According to HISS, hexagonal UAu$_{2}$ (space group P6/mmm) (remark: not the ground state; doubtful: it relaxed to a cell whose proportions differ from the given one's by over 8%) has an atomic volume of 21.2 A^3/atom. In the lab, it shows a volume of 20.31 Å³/atom (diffraction).
At the WC level, AlBN2 (space group P-4m2) shows a conduction-band effective mass of 0.41 m₀.
According to MACE-MPA-0 (machine-learned potential), triclinic LiAgZnSiSe$_{3}$Te (space group P1) has a compression modulus of 37 GPa.
According to r2SCAN, LiNbO3-type MgTiO$_{3}$ (space group R3c) has a crystal density of 3.92 g/cm³, an E$_{hull}$ (compound itself excluded from the hull) of 21 meV per atom and a cohesive energy of 6.20 eV per atom. As measured, MgTiO3 (R-3) has a density of 3.91 g/cm³ (single crystal, synthetic crystals, specific gravity).
According to r2SCAN, tetragonal TiCu$_{4}$Zn$_{5}$ (space group P4/mmm) has a compression modulus of 130 GPa.
At the r2SCAN level, rhombohedral Ti$_{3}$Al$_{4}$C$_{6}$(10$\bar{1}$1) surface (space group R$\bar{3}$m) (C-terminated, with Ti and Al beneath) shows a direction-averaged surface stress (tensile positive) of 0.2 N/m.
According to r2SCAN, triclinic Y$_{4}$CoAu (space group P$\bar{1}$) has an occupation n_4d per Y atom of 2.1, an occupied Y 4d band center relative to the Fermi level of -1.49 eV, an occupation n_3d per Co atom of 7.9, an occupied Co 3d band center relative to the Fermi level of -1.87 eV, an occupation n_5d per Au atom of 9.5 and an occupied Au 5d band center relative to the Fermi level of -5.04 eV.
According to r2SCAN, LaPtAl5 (space group P4/mmm) has a CIE 1976 lightness of 77, a redness (a*) of 0.00, a CIELAB yellow-blue coordinate b* of -2 and a chroma (C*$_{ab}$) of 2.
According to PET-MAD-S 1.6 (machine-learned potential), trigonal Cd$_{2}$Zn$_{3}$ (space group P$\bar{3}$m1) has a formation energy of 0.15 eV per atom.
At the r2SCAN level, rhombohedral Sc$_{4}$RhAu$_{2}$Zn (space group R$\bar{3}$m) shows an interband ε$_{2}$ at 3 eV of 9.2 and an interband ε$_{2}$ at 5 eV of 8.4.
At the r2SCAN level, V8Fe (space group I4/mmm) shows a width of the photon-energy range with hyperbolic dispersion of 0.00 eV and a mean interband ε″ (800–2500 nm) of 42.
According to r2SCAN, tetragonal BaLa$_{2}$In$_{3}$ (space group P4/mmm) has an occupation n_5s per In atom of 1.3, an occupied In 5s band center relative to the Fermi level of -5.25 eV, an occupation n_5p per In atom of 2.2 and an occupied In 5p band center relative to the Fermi level of -1.34 eV.
According to r2SCAN, tetragonal Sc$_{4}$Pt$_{5}$In (space group P4/mmm) has an interband ε$_{2}$ at 0.5 eV of 97, an interband ε$_{2}$ at 0.75 eV of 25, an interband ε$_{2}$ at 1 eV of 16, an interband ε$_{2}$ at 1.25 eV of 10, an interband ε$_{2}$ at 1.5 eV of 8.4 and an interband ε$_{2}$ at 2 eV of 9.4.
At the HSE06 level, a W dopant on a Nb site in rhombohedral Li$_{2}$TaNbO$_{6}$ (space group R3) (remark: further charges may be stable) shows a (+1/0) donor level above the valence band of 4.08 eV and a (+1/0) donor level below the conduction band of 1.07 eV.
According to r2SCAN, Ce2WN4 (space group I4/mmm) has a Ce 5d projected DOS at the Fermi level (states/eV per Ce atom) of 0.077, a Ce 4f projected DOS at the Fermi level (states/eV per Ce atom) of 1.51, a W 5d projected DOS at the Fermi level (states/eV per W atom) of 0.33 and a N 2p projected DOS at the Fermi level (states/eV per N atom) of 0.068.
According to the RPA on formation and cohesion (on r2SCAN's orbitals), monoclinic Al$_{3}$BN$_{4}$ (space group Cm) has a cohesive energy in the random-phase approximation of 5.57 eV per atom and a RPA formation energy of -1.28 eV per atom.
At the r2SCAN+rVV10 level, Rb2CeAcS4 (space group P2/m) shows a formation energy relative to the convex hull of 7 meV per atom, a cohesive energy of 4.92 eV per atom, a crystal density of 4.45 g/cm³ and a SOC-corrected formation energy of -2.147 eV per atom.
According to r2SCAN+rVV10, monoclinic InGaBr$_{4}$(0 1 0) surface (space group P2/c) (terminated by 2 Br, with In beneath) has an E$_{surf}$ of 0.16 J/m².
At the r2SCAN+rVV10 level, triclinic La(ClO$_{2}$)(SO$_{4}$) (space group P$\bar{1}$) (NSP calculation) shows an atomic volume of 14.1 A^3/atom.
According to r2SCAN, for the best-conducting or the mean polarisation, monoclinic Ca$_{2}$YC$_{6}$ (space group C2/m) has a lowest plasmon resonance energy (max-conductivity or avg. polarization) of 2.07 eV.
According to r2SCAN, TaPd4Pt4 (space group I4/mmm) has an atomic volume of 15.2 A^3/atom.
At the r2SCAN level, monoclinic Ca$_{2}$Pb$_{3}$O$_{8}$ (space group C2/m) (pressurized to 5 GPa) shows an a-axis length of 11.34 angstrom, a b of 6.548 angstrom, a lattice constant c of 5.483 angstrom, a crystal density of 7.268 g/cm³, a mean nearest-neighbour distance of 2.173 angstrom and a d$_{min}$(Ca–first shell) of 2.289 angstrom.
According to r2SCAN+D4, δ-AlO(OH) (space group Pmn2$_{1}$) has an elastic modulus C$_{33}$ of 374 GPa, an elastic modulus C$_{44}$ of 178 GPa and an elastic modulus C$_{66}$ of 135 GPa.
At the r2SCAN level, SrHfO3 (space group R-3) (at 300 K) shows an a-axis lattice thermal conductivity of a single 100 nm grain of 4.9 W/m·K, an intragranular κ$_{lat}$ along the b axis (grain size 100 nm) of 4.9 W/m·K and a lattice contribution to the thermal conductivity along c within one grain of size 100 nm of 3.2 W/m·K.